Formula, Symmetry, Case, Method, Cell volume per atom [Å^3/atom], experimental value
Pd9Mn2As, No. 123, -, r2SCAN, 15, -
Sn4V6YSb2, No. 191, no spin, r2SCAN, 18, -
Pr2O2S, P-3m1, -, r2SCAN, 19, -
Na2Ti3O7, P21/m, -, rVV10, 12, volume = 12.16 Å³/atom (diffraction)
Ga4PtKGe2, No. 25, -, r2SCAN+rVV10, 20, -
SnAg3LaO5, No. 4, -, r2SCAN+rVV10, 16, -
SnSi7, No. 156, +1.2% biaxial strain in the (0001) plane, r2SCAN, 22, -
VMg2Se4F, No. 4, -, r2SCAN+rVV10, 21, -
YSbSe, No. 139, -, r2SCAN+rVV10, 25, -
Ac2O3, No. 164, -2% biaxial strain in the (0001) plane, PET-OMat-S (machine-learned potential), 18, unstrained Ac2O3 (P-3m1): volume = 18.16 Å³/atom (diffraction)
C12H16CoN2O6, No. 15, -, r2SCAN+rVV10, 9, -
AlPb3La12, No. 123, -, r2SCAN, 32, -
Sn3Ba7N2, No. 65, -, r2SCAN, 34, -
Sr3LaB24, Cmmm, -, r2SCAN, 10, -
RuZrHf2N4, No. 187, -, AM05, 11, -
Rh4Zr3As4, No. 6, -, r2SCAN, 18, -
ZrGe2O6, P-31m, -, HSE06, 10, -
InSc2Al, No. 123, -, r2SCAN, 21, -
BiSc2LiO6, No. 146, -, r2SCAN, 12, -
MoRe2Ti, No. 225, -, BEEF-vdW, 15, -
YSe3, No. 63, -, r2SCAN+rVV10, 23, -
SnO2, Ibam, at 6 GPa, LDA, 12, SnO2 (P42/mnm) at ambient pressure: volume = 11.92 Å³/atom (diffraction)
Bi2Ag3K3, No. 166, -, r2SCAN+rVV10, 31, -
NaOH·H2O, No. 61, -, r2SCAN+rVV10, 9, -